HSE06 gives enargite-type copper selenophosphate (remark: doubtful: the result may owe much to the strain of another method's geometry) a computed widest gap near the Fermi level of 1.084 eV and a computed gap between filled and empty levels of 1.084 eV. As measured, it has a band gap of 1.35 eV (optical band gap).
r²SCAN predicts that tetragonal Nb3PtRh2 [P4/mmm] has a states at Fermi level with spin-orbit coupling of 0.79 per eV per atom and a cohesive energy with spin-orbit coupling of 6.32 eV/atom.
r²SCAN predicts that monoclinic Hf2Ni [C2/m] has a mean Bader charge (Hf) of 0.85 e and a mean Bader charge (Ni) of -1.70 e.
rVV10 predicts that a 2D slab of monoclinic NbS8Se2W4 [Cm] (2-layer stack) has a cleavage energy of 0.50 J/m2.
r2SCAN+rVV10 gives orthorhombic Ag2BaS2Se2Si [Fmm2] a field gradient Vzz (Si) of -1.23 ×10²¹ V/m², a field gradient's asymmetry (Si) of 0.15, a field gradient Vzz (Se) of 21.9 ×10²¹ V/m², a field gradient's asymmetry (Se) of 0.77, a field gradient Vzz (S) of 9.34 ×10²¹ V/m² and a field gradient's asymmetry (S) of 0.83.
r²SCAN predicts that Mn_{Ti} in tetragonal In2TiZn [P4/mmm] (x_Mn = 25%) has a density of states within about 0.4 eV of the Fermi level of 0.402 states/eV per atom, a spin polarisation near the Fermi level of 14.22 %, a net spin moment of the cell of 4.695 μB and a largest spin moment on one atom of 4.053 μB.
r²SCAN predicts that orthorhombic N3NpSr2 [Cmc2_1] has a nearest neighbours (Np–N) of 2.04 Å and a nearest neighbours (Sr–N) of 2.46 Å.
HSE06 predicts that the As_{Si}-Ge_{Si} associate in 4H-carborundum has a binding energy (positive if they attract) (As_Si(+1) + Ge_Si(0) → As_Si–Ge_Si(+1)) of 0.00 eV.
r2SCAN with HSE06's shift gives non-crystalline Te68Si32 (remark: a learned potential made the glass) a refractive index at 1550 nm of 2.977.
r²SCAN predicts that SrYGe3 [Cmcm] has a colour CIELAB (L*) of 71, a colour CIELAB (a*) of 2, a colour CIELAB (b*) of 2 and a colour CIELAB (C*) of 3.
r²SCAN gives tetragonal As2Ca2Rh5Zn [P4/mbm] a unscreened plasma energy of free electrons of 2.84 eV, a least unscreened plasma energy over polarisations of 1.70 eV, a lowest plasmon of 11.67 eV, a plasmonic quality −ε1/ε2 at 633 nm of 0.14, a sunlight absorbed by an opaque piece of 44 % and a daylight through a 10 nm film of 28 %.
r²SCAN gives MgGeAs2 [I-42d] a density of 4.16 g/cm³, an energy above competing phases of 8 meV/atom and a cohesive energy of 3.19 eV/atom.
r2SCAN+rVV10 gives TlGdSe2 [R-3m] a bulk modulus of 45 GPa.
r²SCAN gives ScCo2P2 [I4/mmm] a bulk modulus of 177 GPa.
r²SCAN predicts that tetragonal AsLaPt [I4_1md] (+3% (110) biaxial strain, out-of-plane dimension fixed) (remark: without LO-TO splitting) has a highest zone-center phonon of 196 cm-1.
r²SCAN predicts that triclinic Bi3In4S10 [P-1] has an electrons per atom (filled shells, Bi 6s) of 1.9, a band centre from the valence band top (filled shells, Bi 6s) of -10.37 eV, an electrons per atom (filled shells, Bi 6p) of 2.2, an electrons per atom (filled shells, In 5s) of 0.9, a band centre from the valence band top (filled shells, In 5s) of -6.18 eV and an electrons per atom (filled shells, In 5p) of 1.5.
r²SCAN predicts that neutral Va_{C} (site 3 of 6) in trigonal C3NbTaTi [P3m1] (48-atom host supercell) has a density of states within about 0.4 eV of the Fermi level of 0.315 states/eV per atom.
r2SCAN+D4 gives the (010) surface of Si2Se [Cmcm] a surface energy of 0.12 J/m2.
r2SCAN+rVV10 gives Na2AgPbCl6 [R3] a states at Fermi level with spin-orbit coupling of 0.26 per eV per atom.
HSE06 predicts that trigonal ordered Mg0.25Cd0.5Hg0.25Te [P3m1] (P3m1 ordered phase, 10% dissimilar pairs) has a computed band gap of 1.12 eV.
CCSD(T) embedded in RPA+ gives P hopping between interstitial positions in zinc-blende boron nitride (1- charge state) (remark: The r2SCAN search in the smaller supercell gave a path whose top lies 0.3 eV above this path's highest saddle in that same cell; this method missed its lab check) a migration barrier (in all three dimensions) of 5.69 eV.
r²SCAN gives orthorhombic Ge2LaPt5 [Immm] (remark: metallic, and in good metals electrons carry most of the heat) a bulk over shear modulus of 3.44, a longitudinal sound speed of 4.06 km/s, a transverse sound speed of 1.86 km/s, a mean sound speed of 2.09 km/s, a Debye temperature of 239 K and a minimum lattice thermal conductivity of 0.63 W/(m K).
r²SCAN predicts that monoclinic Ag8CaZn2 [C2/m] has an interband ε2 (3 eV) of 4.1 and an interband ε2 (5 eV) of 3.4.
HSE06 gives orthorhombic CoSe2 [Pnnm] a computed gap of one spin of 2.00 eV.